Within HSE06, MgCd3S3Se (Pmmm) (-0.75% biaxial strain in the (100) plane) is found to have a calculated VBM–CBM gap of 0.92 eV.

chalcopyrite copper iron sulfide (on the r2SCAN structure) was studied in G₀W₀@r2SCAN+U, where its calculated VBM–CBM gap equals 1.13 eV. Experiment gives it a band gap of 0.53 eV.

Ti2Mo2C3 (R-3m) (on the lattice of Zr2Mo2C3) was studied in HSE06, where its calculated VBM–CBM gap equals 0.00 eV.

Within r²SCAN, Sc3NiPd2 (P4/mmm) is found to have a calculated VBM–CBM gap of 0.00 eV.

Within r²SCAN, Ti7Pt8ZnSi8 (F-43m) is found to have a calculated VBM–CBM gap of 0.00 eV.

NaZnCdGaO4 (I-4) was studied in r2SCANh+SOC, where its calculated VBM–CBM gap equals 2.54 eV.

Within HSE06, Ag5Br2F3 (C2/m) is found to have a calculated VBM–CBM gap of 1.46 eV.

Within HSE06, RbSb(SO4)2 (R32) is found to have a calculated VBM–CBM gap of 5.22 eV.

In2TiF6 (C2/m) (+3% shear strain between [001] and [010]) was studied in TPSSh, where its calculated VBM–CBM gap equals 1.97 eV.

Nb2W6Mo3 (C2/m) was studied in BEEF-vdW, where its calculated VBM–CBM gap equals 0.00 eV.

W6Cu7 (R-3m) was studied in HSE06, where its calculated VBM–CBM gap equals 0.00 eV.

Within r²SCAN, alpha-strontium metasilicate (C2/c) is found to have a calculated VBM–CBM gap of 5.33 eV.

AgCeCu2 (P63/mmc) was studied in PBEsol, where its calculated VBM–CBM gap equals 0.00 eV.

Zn2Si2AsP3 (C2) was studied in G0W0 with spin-orbit coupling, where its calculated VBM–CBM gap equals 2.03 eV.

Co6Zn3Si2Ge (Cmmm) (+2% biaxial strain in the (001) plane, other dimensions held) was studied in PBEsol, where its calculated VBM–CBM gap equals 0.00 eV.

Ca2Ir2In (Immm) was studied in r²SCAN, where its calculated VBM–CBM gap equals 0.00 eV.

Within DSH, Al7P6Sb (Cm) (-0.75% uniaxial strain along [010]) is found to have a calculated VBM–CBM gap of 1.28 eV.

Within r²SCAN, YScF6 (P21/m) is found to have a calculated VBM–CBM gap of 6.56 eV.

Within r2SCAN+U+rVV10, In2CrF4 (P2/m) is found to have a calculated VBM–CBM gap of 0.00 eV.

Within HSE06, Pb17PtZr6Ti12O54 (Pm) is found to have a calculated VBM–CBM gap of 3.41 eV.

Within r²SCAN, scandium digermanide (C2/m) is found to have a calculated VBM–CBM gap of 0.00 eV. In experiments on ScGe2 (ZrSi2 type), the band gap is 0 eV (a metal, no gap).

RbNaLi2Se2 (P4mm) (on the lattice of RbNaLi2S2) was studied in HSE12, where its calculated VBM–CBM gap equals 3.36 eV.

Co2VSi3 (P-4m2) was studied in PBEsol, where its calculated VBM–CBM gap equals 0.00 eV.

CsPbVO4 (P21/m) was studied in HSE06, where its calculated VBM–CBM gap equals 4.86 eV.

(N2H6)(HPO3F)2 (C2/c) was studied in HSE06, where its calculated VBM–CBM gap equals 7.72 eV.

Fr4ZnAs2 (R-3m) (on the lattice of Fr4ZnP2) was studied in r²SCAN, where its calculated VBM–CBM gap equals 0.65 eV.

Within HISS, a (001) surface slab of Sr2Sn (about 10 Å thick) is found to have a calculated VBM–CBM gap of 0.47 eV.

Sr3Ce2ThN6 (C2/m) was studied in r²SCAN, where its calculated VBM–CBM gap equals 1.39 eV.

Within HSE06, Lu2CuAu (Fm-3m) is found to have a calculated VBM–CBM gap of 0.00 eV.

CsRb4Li4Mg6H7F14 (Cmmm) was studied in r2SCAN+rVV10, where its calculated VBM–CBM gap equals 5.66 eV.

A substitutionally disordered alloy of BP0.762As0.238O4 (I-4) was studied in HSE06, where its calculated VBM–CBM gap equals 7.77 eV.

monticellite (calcium magnesium orthosilicate) (Pnma) was studied in DD-RSH-CAM, where its calculated VBM–CBM gap equals 8.87 eV.